triclinic Tl2UTe2O8 (P-1) | r2SCAN | C24 -1.4 GPa | C25 2.7 GPa | C26 11.6 GPa | C34 -3.5 GPa | C35 18.5 GPa | C36 4.7 GPa
amorphous Si oxynitride with 50% N | r2SCAN+rVV10 (remark: a learned potential made the glass; this method failed its lab check; its conductivities tend to be low) | thermal conductivity at 300 K from Allen-Feldman theory 1.13 W/(m K) | thermal diffusivity α at 300 K 0.596 mm²/s
tetragonal Pb9TiO11 (lead titanium oxide) (P4), hole transport | HSE06 + spin-orbit coupling | thermopower S with 1e+18 carriers/cm³ at 300 K 614 uV/K | thermopower S with 1e+19 carriers/cm³ at 300 K 416 uV/K | thermopower S with 1e+20 carriers/cm³ at 300 K 223 uV/K | thermopower S with 1e+21 carriers/cm³ at 300 K 57 uV/K
triclinic TeSe (P1), N incorporated on the Se sublattice, crystallographic site 1a located at 0.73, 0.77, 0.84 | r2SCAN+rVV10 with HSE06 band edges | spectral width of the emission at T = 300 K (e⁻ capture, initial q = 0) 0.29 eV
monoclinic KCN (Cc) | G0W0+BSE | binding energy E_b of the lowest-energy direct exciton 3.327 eV | first bright exciton energy E_X 6.466 eV | 589 nm refractive index with excitonic contributions included 1.465 [experiment: KCN (Fm-3m): refractive index 1.41 (single crystal, at 589 nm, 298 K)]
Fe2Pt (Pnma) | r2SCAN | Fermi-level density of states g(E_F) in the presence of SOC 0.55 per eV per atom | spin-orbit-corrected cohesive energy E_coh 4.99 eV per atom
tetragonal intermetallic Ti2CrPd9 (P4/mmm) | r2SCAN | heat of formation -0.50 eV per atom
rhombohedral Mg5ZnTe3Se3 (R3) | LDA | electron effective mass 0.16 m_0
monoclinic intermetallic MnAu6Ag2 (C2/m) | r2SCAN+rVV10 | N(E) within ~0.2 eV of E_F 0.271 states/eV per atom | spin polarisation near the Fermi level 3.77 % | maximum site-projected spin moment 4.407 Bohr magnetons
hexagonal Sc6ZnP2 (scandium zinc phosphide) (P-62m) | r2SCAN | hyperbolic window width 0.00 eV | avg. Im ε_inter for λ from 800 to 2500 nm 21
tetragonal MnMoO4 (manganese molybdenum oxide) (I4_1md) | r2SCAN+U | energy gain of the most stable altermagnetic configuration over the lowest non-altermagnetic one -99.0 meV per magnetic atom
monoclinic AgAs2O6 (C2/m) | HSE06 | computed E_g^dir 1.93 eV
monoclinic Y2MgPtO6 (yttrium magnesium platinum oxide) (P2_1/c) | r2SCAN | high-frequency dielectric constant 4.73 | ionic dielectric constant ε_ion 10.4 | refractive index 2.18 | optical anisotropy Δn 0.054 | electronic zero-frequency reflectivity R(0) 0.137 | electronic polarizability 15.2 Å³ per formula unit
monoclinic Cu2CdGeTe2S2 (C2), Cu-site vacancy, growth conditions giving the lowest defect formation energy | r2SCAN with HSE06 band edges | formation energy (charge 0, Fermi level at VBM) 0.60 eV | formation energy (charge -1, Fermi level at VBM) 0.63 eV
MgSeO3·2H2O (P21/c) | r2SCAN | electron effective mass 2.20 m_0
tetragonal Hf4Fe4Ge7 (hafnium iron germanide) (I4/mmm) | r2SCAN | bulk modulus B_0 140 GPa
orthorhombic TiTaWSb (titanium tantalum tungsten antimonide) (Pmmm) | r2SCAN | shear modulus 96 GPa | Young's modulus 248 GPa
hexagonal WMo2Te6 (tungsten molybdenum telluride) (P-6m2) | r2SCAN and r2SCAN+rVV10 | low-frequency dielectric constant 15.1
tetragonal Sr2CuGaO3S (P4/nmm), F incorporated on the O sublattice, Wyckoff position 2c at (0.25, 0.25, 0.57), growth conditions giving the defect its lowest formation energy | r2SCAN with HSE06 band edges | defect formation energy at mid-gap 1.85 eV
olivine-type LiMgPO4 | r2SCANh | volume per atom 9.9 Å³ per atom [experiment: volume 10.05 Å³/atom (diffraction)]
orthorhombic Hf3Se (hafnium selenide) (Cmcm), Zr incorporated on the Hf sublattice (15-fold site), 1 of 18 replaced | r2SCAN | unit-cell edge length a 3.572 Å | lattice constant b 10.24 Å | lattice parameter c 8.765 Å | average nearest-neighbor distance at the 15-coordinate dopant site 3.256 Å | atomic volume change ΔΩ/Ω_0 0.156 %
Tl3ScF6 (Fm-3m), electrons | HSE06 + spin-orbit coupling | thermopower S with 1e+18 carriers/cm³ at 900 K -723 uV/K | thermopower S with 1e+19 carriers/cm³ at 900 K -524 uV/K | thermopower S with 1e+20 carriers/cm³ at 900 K -327 uV/K | thermopower S with 1e+21 carriers/cm³ at 900 K -133 uV/K
rhombohedral Bi2ZnMnO6 (bismuth zinc manganese oxide) (R3), calculated at 300 K | r2SCAN+U | lattice thermal conductivity 2.9 W/(m K) | lattice thermal conductivity without isotope scattering 2.9 W/(m K) | lattice thermal conductivity κ_L for 100 nm grains 2.1 W/(m K) | lattice contribution to the thermal diffusivity 1.0 mm²/s | isochoric heat capacity Cv 2.79 MJ/(m³ K) | anharmonic phonon linewidth as a percentage of phonon frequency (weighted by heat capacity) 4.3
Cu–Ta bimetal interface | r2SCAN | interface energy 0.609 J m⁻² | W_sep 3.53 J m⁻²
tetragonal CuGeP2 (I-42d), +2% isotropic strain within the (001) plane | LDA | wavenumber of the lowest-lying optical phonon at the Brillouin zone centre (negative if imaginary) 101.9 cm⁻¹
film of FePd(001) (P4/mmm) on LaAlO3(01-12) (R-3c), lattice match 3 | r2SCAN+rVV10 | shortest distance across the interface 2.03 Å
CsNa3P4O12·4H2O (Imm2), holes | r2SCAN + spin-orbit coupling (remark: The holes are so heavy that they may hop rather than move in bands, which the calculation assumes) | thermopower S with 1e+18 carriers/cm³ at 900 K 819 uV/K | thermopower S with 1e+19 carriers/cm³ at 900 K 620 uV/K | thermopower S with 1e+20 carriers/cm³ at 900 K 422 uV/K | thermopower S with 1e+21 carriers/cm³ at 900 K 222 uV/K
Ca2VO3 (Immm) | HSE06 | magnitude of the largest V magnetic moment within atomic spheres 2.26 Bohr magnetons
rhombohedral NbSn2Se3S3 (R3) | r2SCAN+D3(BJ) | heat of formation -0.66 eV per atom
Mg2IrIn (I-4m2) | r2SCAN | unscreened Drude plasma energy 5.18 eV | lowest bare plasma energy over all polarisations 4.47 eV | lowest plasmon energy 14.34 eV | solar-weighted absorptance of an optically thick sample 47 % | daylight transmittance of a 10 nm film 22 % | hyperbolic window width 0.00 eV
orthorhombic Ca4Cu3Si (calcium copper silicide) (Pmm2) | r2SCAN | C11 102 GPa | C12 17.4 GPa | C13 27.4 GPa | C22 70.8 GPa | C23 32.6 GPa | C33 63.6 GPa
HfTaZn4 (F-43m) | r2SCAN | largest local spin moment inside an integration sphere 0.66 Bohr magnetons